DFT results

Within PBE+U, Ca2V2Ta2O9 (space group P-3c1) is found to have a largest spin moment on one atom of 2.670 μB.
Within PBE+D3(BJ), a two-dimensional crystal of VTeSe (two layers, parallel, Se over Te) is found to have a largest spin moment on one atom of 0.899 μB and a binding energy of the two layers of 0.384 J/m².
Within r²SCAN, La2FeGaO6 (space group R-3) (on the lattice of La2FeAlO6) is found to have a largest spin moment on one atom of 4.086 μB.
cesium rubidium manganese fluoride (CsRb₂Mn₂F₇) (space group I4/mmm) was studied in r²SCAN, where its largest spin moment on one atom equals 4.600 μB.
Within HSE, As₂FeAlSe₆ (space group R3m) is found to have a largest spin moment on one atom of 3.287 μB.
MnS (space group R-3m) was studied in DFT-LDA, where its largest spin moment on one atom equals 3.835 μB. In experiments on MnS (α, Fm-3m), the ordered moment is 5 μB (for Mn, low temperature, neutron diffraction).
Within HSE, spinel cadmium selenochromite is found to have a largest spin moment on one atom of 3.248 μB.
cubic perovskite KNiF3 (space group Pm-3m) was studied in DFT-LDA, where its largest spin moment on one atom equals 1.467 μB. As measured, it has an ordered moment of 2.2 μB (perovskite, for Ni).
Bi5FeTi3O15 (space group Cm) was studied in r²SCAN, where its largest spin moment on one atom equals 4.160 μB.
titanium(II) bromide (space group Fm-3m) was studied in GGA-PBE, where its largest spin moment on one atom equals 1.681 μB.
manganese zinc selenide (MnZnSe₂) (space group P3m1) (-2.4% biaxial strain in the (11-20) plane) was studied in PBE0, where its largest spin moment on one atom equals 4.482 μB.
manganese titanium vanadium oxide (Mn₂TiV₂O₈) (space group P2₁/c) was studied in PBE+U, where its largest spin moment on one atom equals 4.540 μB.
Within GGA-PBE, Ba2VNbO6 (space group P4/mmm) (remark: doubtful) is found to have a largest spin moment on one atom of 1.337 μB.
Within HSEsol, LaGdPt2Bi2 (space group P-4m2) (1 + 1 superlattice) is found to have a largest spin moment on one atom of 6.930 μB.
Within PBE+U, bixbyite manganic oxide (space group Ia-3) (-0.75% uniaxial strain along [001]) is found to have a largest spin moment on one atom of 4.001 μB. As measured, unstrained Mn2O3 (Pbca) has an ordered moment of 3.3 μB (for Mn, 2 K, neutron powder diffraction).
CdMnCu₂K₂S₄ (space group P-4m2) (2 + 2 superlattice) was studied in GGA-PBEsol, where its largest spin moment on one atom equals 3.961 μB.
Cs6NiCdO2 (space group P-6m2) (-1.5% biaxial strain in the (10-10) plane, other dimensions held) was studied in GGA-PBE, where its largest spin moment on one atom equals 0.753 μB and its mean in-plane stress, positive in tension equals -0.247 GPa.
Within revTPSS, zirconium cobalt antimonide (ZrCoSb) (space group F-43m) (on the lattice of TiCoSb) is found to have a largest spin moment on one atom of 0.000 μB.
Within GGA-PBE, lanthanum yttrium nickel silicide (LaY₃Ni₂Si₆) (space group P6/mmm) is found to have a largest spin moment on one atom of 0.000 μB.
A neutral Al monovacancy (site 3 of 4) in ordered In₀.₂Al₀.₈Sb (space group P1) (30-atom cell) was studied in r²SCAN, where its largest spin moment on one atom equals 0.120 μB.
Within r2SCAN+D3(BJ)-ATM, a neutral As monovacancy (next to 3 Al and 1 In) in AlInPAs (space group R3m) (32-atom cell) is found to have a largest spin moment on one atom of 0.066 μB.
strontium zirconium ruthenium oxide (Sr₂ZrRuO₆) (space group I4/m) was studied in HSE, where its largest spin moment on one atom equals 1.173 μB.
sodium manganese vanadium fluoride (Na₂MnVF₇) (space group Imma) was studied in r²SCAN, where its largest spin moment on one atom equals 4.590 μB.
2H-barium manganese trioxide (space group P6₃/mmc) was studied in WC (remark: not the ground state), where its largest spin moment on one atom equals 2.557 μB. In the lab, it shows an ordered moment of 1.31 μB (for Mn, 1.7 K, neutron powder diffraction).